Compound; Symmetry; System; measured; Theory; Remark; Result
Ca2W3O8; Cm; holes; -; r2SCAN+U + spin-orbit coupling; -; "highest power factor over relaxation time (300 K) 13 ×10¹⁰ W/(m K² s); highest power factor over relaxation time (600 K) 18 ×10¹⁰ W/(m K² s); highest power factor over relaxation time (900 K) 19 ×10¹⁰ W/(m K² s)"
Li2ZrF6; P-31m; holes; -; r2SCAN + spin-orbit coupling; The holes are so heavy that they may hop rather than move in bands, which the calculation assumes; "Seebeck coefficient at 600 K (doping 1e+18 per cm³) 957 μV/K; Seebeck coefficient at 600 K (doping 1e+19 per cm³) 759 μV/K; Seebeck coefficient at 600 K (doping 1e+20 per cm³) 561 μV/K; Seebeck coefficient at 600 K (doping 1e+21 per cm³) 363 μV/K"
C6H4CdN4S2; P21/m; -; -; r2SCAN+rVV10; -; "nearest neighbours (C–H) 1.08 Å; nearest neighbours (C–N) 1.18 Å; nearest neighbours (C–S) 1.63 Å; nearest neighbours (Cd–N) 2.28 Å"
film of Pd3S (001) on Ge2Sb2Te5 (0001); -; -; -; r2SCAN+rVV10; this method failed a lab check: work of separation; work of separation 1.20 J/m²
In2Ca9O12; P1, No. 1; -; -; r2SCAN; -; computed band gap 3.61 eV
Cr2MoO6; P42/mnm; -; -; r2SCAN+U; -; "mean Bader basin volume (Cr) 7.6 Å³; mean Bader basin volume (Mo) 8.4 Å³; mean Bader basin volume (O) 11.6 Å³"
Ag2O3; Fdd2, No. 43; -; volume 12.36 Å³/atom (diffraction); r2SCAN; -; volume 12.5 Å³ per atom
ZrSbS4; C2/m; -; -; r2SCAN+rVV10; -; "reflectance (450 nm) 24 %; reflectance (550 nm) 36 %; reflectance (633 nm) 32 %; reflectance (650 nm) 31 %"
MgCa2N; R-3m, No. 166; -; -; r2SCAN; -; "wavelength (dip in reflectance) 400 nm; reflectance (dip in reflectance) 33 %"
Sc2MgCSb; P4/mmm; -; -; r2SCAN; -; "plasma frequency 3.46 eV; rms Fermi velocity 4.76 ×10⁵ m/s; resistivity times mean free path 20.1 ×10⁻¹⁶ Ω m²; lowest plasma frequency 3.30 eV; highest plasma frequency 3.76 eV; resistivity times mean free path along best axis 18.1 ×10⁻¹⁶ Ω m²"
Mo5Ti2; R-3m, No. 166; -; -; r2SCAN; -; "field gradient Vzz (Ti) 0.37 ×10²¹ V/m²; field gradient's asymmetry (Ti) 0.00; quadrupole coupling size (Ti) 2.20 MHz; highest NQR line (Ti) 0.472 MHz"
Eu2YbTaO6; C2/m; -; -; r2SCAN; -; computed whole band gap of the insulating spin 2.48 eV
La3B2C2N2; C2/m, No. 12; +1% (100) biaxial strain, out-of-plane dimension fixed; -; CHGNet 0.3.0 (machine-learned potential); -; "energy relative to the unstrained cell 1.498 meV/atom; mean in-plane stress, positive in tension 1.414 GPa"
rucklidgeite (Bi2PbTe4); -; T/K = 300; -; r2SCAN+rVV10; -; "lattice thermal conductivity within one 100 nm grain (a) 1.2 W/(m K); lattice thermal conductivity within one 100 nm grain (b) 1.2 W/(m K); lattice thermal conductivity within one 100 nm grain (c) 0.48 W/(m K)"
Cu6TaNbSe8; F-43m; (111) surface; -; r2SCAN; may be polar; surface energy 0.65 J/m²
TiFeO3; R3c; -; -; PBEsol; -; net magnetic moment 0.80 μB per atom
Pd6FeY; P4/mmm, No. 123; -; -; r2SCAN; -; volume 15.8 Å³ per atom
CaZr2TeO8; Cmmm; Al on Zr's site, in the growth that favours it most; -; r2SCAN with HSE06 band edges; -; formation energy with Fermi level in mid gap 1.92 eV
Ga4In3AlP6Sb2; Pm, No. 6; -; -; r2SCAN; -; volume 24.4 Å³ per atom
ZnY2BaO5; Pnma, No. 62; conduction electrons; -; r2SCAN + spin-orbit coupling; -; "highest power factor over relaxation time (300 K) 7.8 ×10¹⁰ W/(m K² s); highest power factor over relaxation time (600 K) 17 ×10¹⁰ W/(m K² s); highest power factor over relaxation time (900 K) 23 ×10¹⁰ W/(m K² s)"
Ru2LaGeP; I4mm, No. 107; +2% isotropic strain within the (001) plane; -; r2SCAN; -; volume 18.3 Å³ per atom
AsOF3; P1, No. 1; -; -; r2SCAN; -; "powder d 1.29 pm/V; largest d with pump and harmonic polarised alike 3.06 pm/V; Miller ratio 0.566 pm/V"
Fm-3m CaF2(111) on P63/mmc ScAl3C3(0001); -; -; -; r2SCAN+rVV10; -; "work of separation 0.807 J/m²; shortest distance across 2.14 Å; interface dipole -0.830 eV"
SrCu2SiSe4; I222; -; -; r2SCAN + spin-orbit coupling; The undoped crystal's own electrons and holes change the coefficient by 10 μV/K or more up to 10¹⁸ per cm³ at 900 K, and the second set's often at heavier doping and lower temperature too. Those values hang on the gap, and on giving electrons and holes the same relaxation time. r2SCAN usually makes a gap too narrow. HSE06 gives these bands a gap of 1.31 eV; "undoped conductivity over relaxation time (a, 300 K) 2.3e-06 ×10¹⁸ per Ω m s; undoped conductivity over relaxation time (a, 600 K) 0.0039 ×10¹⁸ per Ω m s; undoped conductivity over relaxation time (a, 900 K) 0.059 ×10¹⁸ per Ω m s; undoped conductivity over relaxation time (b, 300 K) 3.1e-06 ×10¹⁸ per Ω m s; undoped conductivity over relaxation time (b, 600 K) 0.0050 ×10¹⁸ per Ω m s; undoped conductivity over relaxation time (b, 900 K) 0.074 ×10¹⁸ per Ω m s"
SrEuAmNbO6; P-1; -; -; r2SCAN; -; "energy above hull 11 meV/atom; cohesive energy 6.16 eV/atom; density 7.68 g/cm³; formation energy with spin-orbit coupling -3.203 eV/atom"
VThO4F; C2/m, No. 12; -; -; r2SCAN; -; "computed least direct gap 3.67 eV; computed band gap with spin-orbit coupling 3.49 eV"
Cu4As; I4/m, No. 87; -; -; r2SCAN; -; "electrons per atom (filled shells, Cu 3d) 9.7; band centre from the Fermi level (filled shells, Cu 3d) -3.28 eV; electrons per atom (filled shells, As 4s) 1.8; band centre from the Fermi level (filled shells, As 4s) -11.56 eV; electrons per atom (filled shells, As 4p) 4.0; band centre from the Fermi level (filled shells, As 4p) -4.84 eV"
C7H17CoF3N5O6S; P2_1, No. 4; -; -; r2SCAN+rVV10; -; "electrons per atom (filled shells, N 2p) 4.0; band centre from the valence band top (filled shells, N 2p) -5.55 eV; electrons per atom (filled shells, H 1s) 0.6; band centre from the valence band top (filled shells, H 1s) -6.11 eV; electrons per atom (filled shells, S 3p) 1.4; band centre from the valence band top (filled shells, S 3p) -6.77 eV"
Sn7Pd4Ca3; C2/m, No. 12; -; -; r2SCAN; -; resistivity times mean free path along worst axis 27.7 ×10⁻¹⁶ Ω m²
Li4V2(HPO4)3(PO4); P1; -; -; r2SCAN+U; -; "electrons per atom (filled shells, O 2p) 5.0; band centre from the Fermi level (filled shells, O 2p) -5.78 eV"
NiSbSe; Pmn2_1, No. 31; using the CuSbSe cell parameters; -; r2SCAN-L; -; computed band gap 0.00 eV
CuPtSb; F-43m; neutral Cu vacancy, 24-atom cell, from the pure elements; -; HSE06; doubtful: it includes the strain energy of another functional's geometry; formation energy 0.59 eV